compound, space group, system, measured, theory, computed E_gap [eV]
calciotantite (CaTa4O11), -, -, band gap = 4.4 eV (powder), revPBE, 3.6
Ta2N3F, C2/m, -, -, r2SCAN, 2.1
Ti-Co-Ni-Al compound TiCoNi2Al2, Cmmm, -, -, HISS, 0.0
Pt-Rh compound Pt2Rh, I4/mmm, -, -, HSE06, 0.0
C19H13BF2N2O2, Cc, -, -, HSE06, 2.4
nickel gallium telluride (Ni3GaTe2), -, "two-dimensional structure, bilayer, parallel stacking, Te over Te", -, HISS, 0.0
NiB2O4, I-42d, -, -, HSE06, 3.1
C17H21NO, P-1, -, -, HSE06, 4.2
Ag2HgSnS2Se2, Fmm2, -, -, HSE06, 0.6
HfTaSnSe6, Cm, at 4.5 GPa, -, MS2, 0.0
thallium actinium uranium telluride (Tl3AcU2Te6), C2/m, -, -, HSE06, 1.0
Ir-Co-Rh compound Ir3Co4Rh, P4mm, under an applied pressure of 1.5 GPa, -, r2SCAN, 0.0
L11 PtCu, -, ε_biax = +1.6% in the (10-10) plane, -, OFR2, 0.0
radium yttrium plutonium oxide (Ra2YPuO6), Fm-3m, -, -, r²SCAN+U, 2.0
titanium tungsten carbide (Ti2WC2), P4/mbm, -, -, HSE12s, 0.0
Pd-Au-Ag-Ga compound PdAuAgGa, I-4m2, -, -, HSE06, 0.0
RbSb2O4(PO4), C2/c, -, -, HSE06, 4.3
C10H6N2O6Re2, P21/m, -, -, HSE06, 2.8
Li2VI4, Cmmm, -, -, r²SCAN+U+rVV10, 2.9
lithium silver oxide (LiAg3O2), Amm2, -, -, r²SCAN+D3(BJ)-ATM, 0.0
cesium iridium sulfide (CsIrS2), P63/mmc, -, -, B3LYP, 2.6
Mg-Pd-Ga compound Mg3PdGa, Pmmn, -, -, r2SCAN, 0.0
CaMg2SbAs, P3m1, -, -, r²SCAN+rVV10, 1.3
glaserite-type Rb3LuV2O8, -, -, -, r2SCAN, 3.8
scandium selenide (Sc2Se), P-3m1, -, -, HSE06, 0.0
ordered Rb0.2K0.8F, C2/m, "(1 1 0) facet, d_slab = 10.8 Å", -, HISS, 6.8
La2SbSe, R-3m, "(11-20) surface, 8.9 Å film", -, HSE06, 0.0
La4N2Se3, C2/m, -, -, HSE06, 1.9
Ta3Ti2CN4, P3m1, -, -, r2SCAN, 0.0
C6H16GeI2P2, P-1, -, -, HSE06, 3.6
Nb-Au-Li compound NbAuLi, Cmme, under an applied pressure of 6 GPa, -, SG4, 0.0
NbRh3Al2, P-3m1, -, -, r2SCAN, 0.0